Calculated properties

## triclinic CuV₃O₈ (#2)
r²SCAN results
formation enthalpy: -2.23 eV per atom

## triclinic FeCl₆ (#2)
r2SCAN+U+rVV10 results
volume: 24.6 Å3/atom

## orthorhombic VBiO₃ (#62), (100)-oriented surface, thickness t = 11.2 Å
r2SCAN+rVV10 results
surface IP: 3.91 eV

## rhombohedral Hf₂ZrC₂ (#166)
r²SCAN results
remark: without LO-TO splitting
maximum zone-center phonon frequency (no LO-TO splitting): 576 1/cm

## monoclinic Ag₂CdSiTeSe₃ (#8), V_Si, at the allowed chemical potentials that minimize its formation energy
r2SCAN+rVV10 with HSE06 band edges results
formation energy with the Fermi level at midgap: 1.84 eV

## cubic TiNiCuIn (#216)
r²SCAN results
average Ti Bader charge: 1.35 e
average Ni Bader charge: -0.84 e
average Cu Bader charge: -0.54 e
average In Bader charge: 0.03 e

## triclinic PtSe₂F (#2)
r2SCAN+rVV10 results
nearest-neighbour Se–F distance: 1.85 Å
nearest-neighbour Pt–Se distance: 2.46 Å

## RbPrNb2O7 (Imma)
r2SCAN shifted to the HSE06 gap results
remark: 4f levels left out
direct absorption onset at α = 1 μm⁻¹: 3.84 eV
calculated absorption edge offset above E_g: 0.39 eV
direct absorption onset at α = 10 μm⁻¹: 5.18 eV
α_dir(589 nm): 0.00 per μm
theoretical maximum power conversion efficiency of a 0.5 μm thick solar cell from direct absorption: 0.3 %

## tetragonal MgPb₄SSe₄ (#87)
HSE06 results
average electron effective mass: 0.21 m_0

## BaCaMgAl (F-43m)
r²SCAN results
interband ε_2 at 3 eV: 5.4
interband ε_2 at 5 eV: 2.9

## sylvanite (AgAuTe₄)
r2SCAN with spin–orbit coupling results
remark: The undoped crystal's own electrons and holes change the coefficient by 10 μV/K or more up to 10²⁰ per cm³ at 300 K, up to 10²⁰ at 600 K and up to 10²⁰ at 900 K, and the second set's often at heavier doping and lower temperature too. Those values, of which some even have their sign reversed, hang on the overlap, and on giving electrons and holes the same relaxation time. r2SCAN can close a real gap. HSE06 gives these bands a gap of 0.05 eV
intrinsic electrical conductivity in the most conductive direction divided by the relaxation time at room temperature: 8.5 ×10¹⁸ per Ω m s
intrinsic electrical conductivity in the most conductive direction divided by the relaxation time at 600 K: 14 ×10¹⁸ per Ω m s
intrinsic electrical conductivity in the most conductive direction divided by the relaxation time at 900 K: 23 ×10¹⁸ per Ω m s
undoped σ/τ along the second-best conducting axis at room temperature: 7.9 ×10¹⁸ per Ω m s
undoped σ/τ along the second-best conducting axis at 600 K: 12 ×10¹⁸ per Ω m s
undoped σ/τ along the second-best conducting axis at 900 K: 18 ×10¹⁸ per Ω m s

## tetragonal ScTiPd₄Al₂ (#123)
r²SCAN results
volume-normalized absorption cross section of a small nanosphere in water (400–700 nm): 20 μm²/μm³
volume-normalized absorption cross section of a small nanosphere in water (700–1350 nm): 6.9 μm²/μm³

## orthorhombic Ca₃Rh₃Zn (#63)
r²SCAN results
perceptual lightness L*: 78
redness (a*): 0.00
CIELAB b*: 2
CIELAB chroma: 2

## trigonal NiCuIn₂Bi₄ (#156)
PBEsol results
D(E) averaged from about 0.2 eV below to about 0.2 eV above E_F: 0.609 states/eV per atom

## rhombohedral KLaTe₂(0001) deposited on monoclinic niobium pentoxide (100)
r2SCAN+rVV10 results
interface separation energy: 0.28 J m-2
shortest nearest-neighbor distance across the interface: 2.70 Å
interface dipole Δ: -1.88 eV

## K2NaCrO4 (I-4)
r2SCAN+U results
effective mass of conduction electrons within the a–b plane: 12 m_0
electron mass parallel to the c-axis: 9.4 m_0

## trigonal RbSnVCl₆ (#149)
r2SCAN+U+rVV10 results
magnetic moment at the V site: 1.79 μ_B

## trigonal Ba₃PoSe₂ (#164)
r2SCAN shifted to the HSE06 gap with spin–orbit coupling results
calculated absorption edge offset above E_g: 0.59 eV
direct absorption onset at α = 10 μm⁻¹: 2.90 eV
α_dir(589 nm): 1.9 per μm
theoretical maximum power conversion efficiency of a 0.5 μm thick solar cell from direct absorption: 13.5 %

## cubic Ca₁₂Ag₆Al (#204)
r²SCAN results
Ag–Ag nearest-neighbor distance: 2.73 Å
nearest-neighbour Ca–Ag distance: 2.96 Å
nearest-neighbour Ca–Al distance: 3.59 Å

## rhombohedral CaZr₄S₈ (#166)
r²SCAN results
volume: 23.7 Å3/atom

## Na3Mg2RuO6 (C2/m)
r²SCAN results
calculated VBM–CBM gap: 1.56 eV

## monoclinic Tl₃NpV₂S₆ (#12)
r²SCAN results
magnetic polarization J: 0.34 T
spin polarisation at the Fermi level: 100 %

## rhombohedral LiZnCl₃ (#148)
a hybrid's calculation of manganese's light (HSE06 ΔSCF on r2SCAN+U's structure, scaled to measurement) results
luminescence energy of divalent manganese: 1.97 eV

## Pd7Ni (Fm-3m)
MACE-MPA-0 (machine-learned potential) results
modulus of rigidity (Hill average): 54.23 GPa
Young's modulus E in the Hill approximation: 145.2 GPa
single-crystal elastic constant C11: 188.0 GPa
single-crystal elastic constant C12: 131.7 GPa
single-crystal elastic constant C44: 83.95 GPa
Hill-averaged Poisson ratio: 0.339